| compound | space group | system | method | theoretical VBM–CBM gap [eV] | experimental value |
|---|---|---|---|---|---|
| C2H12Fe2N2O10P2 | P21/c | - | HSE06 | 3.78 | - |
| Na4AuIBrCl | No. 10 | - | r2SCAN | 2.77 | - |
| ScInSe2 | No. 166 | - | HSE06 | 0.48 | - |
| CdZnTeSe | No. 160 | - | GW (G0W0@r2SCAN) | 1.91 | - |
| La2CuZn3Ga4 | No. 115 | - | r2SCAN | 0.00 | - |
| MgCd3Hg4Se8 | No. 5 | - | HSE06 | 1.72 | - |
| NaCaMnBr5 | No. 15 | - | HSE06 | 4.97 | - |
| scheelite-type lutetium orthovanadate | No. 88 | - | LDA | 2.48 | LuVO4 (I41/amd): band gap 3.79 eV (normal-incidence reflectance maximum) |
| Mg5Zn2Ga5 | No. 12 | - | r2SCAN | 0.00 | - |
| CsRbGeOSe2 | No. 2 | - | r2SCAN+rVV10 | 2.70 | - |
| α-mercury | No. 166 | - | HSE06 | 0.00 | band gap 0 eV (solid, a metal, no gap) |
| C24H26N4O4 | P-1 | - | r2SCAN+rVV10 | 2.60 | - |
| BaGa2Cl8 | No. 13 | - | r2SCAN+rVV10 | 4.98 | - |
| In5As3SO2 | Pmm2 | - | optB88-vdW | 0.00 | - |
| Pd5Al | No. 12 | - | HISS | 0.00 | - |
| lead(II) sulfide | No. 139 | - | M06-2X | 3.19 | PbS (phase not stated): band gap 0.41 eV (direct, bulk) |
| Cs2MgU2S6 | No. 12 | - | r2SCAN+rVV10 | 0.00 | - |
| PtC6N4H12Cl2 | No. 2 | - | HSE06 | 4.36 | - |
| ZrSn2S4Se2 | No. 156 | uniaxial [11-20] strain of -1.5% | r2SCAN | 0.76 | - |
| Zn2NiF6 | No. 12 | - | r2SCAN+U | 4.35 | - |
| MgRhAu | No. 8 | - | HSE06 | 0.00 | - |
| Ta5Cr | No. 12 | +2% [001] uniaxial strain, lateral dimensions fixed | HSE06 | 0.00 | - |
| LaIrSe3 | No. 62 | - | r2SCAN | 0.74 | - |
| AuSbS | No. 62 | - | HSE06 | 0.00 | - |